Simulation summary

Compound  Space group  expt.  Functional  Calculated band gap with SOC [eV]
Pb1 S2 Ta1  P6_3/mmc  band gap 0 eV (a metal, no gap)  HSE06 hybrid DFT  0.00
Mn2 Pt3 Zn1  P4/mmm  -  r2SCAN meta-GGA  0.00
Au1 Sc2 Si1  Amm2  -  r2SCAN meta-GGA  0.00
Co1 Ir1  R-3m  -  r2SCAN meta-GGA  0.00
Ag3 Au2 Cu2  Cmmm  -  r2SCAN meta-GGA  0.00
LiHgN  F-43m  -  r2SCAN meta-GGA  0.12
Hf3 Pd5  P4/mmm  -  r2SCAN meta-GGA  0.00
Ac1 La2 Sb3  Immm  -  HSE06 hybrid DFT  0.00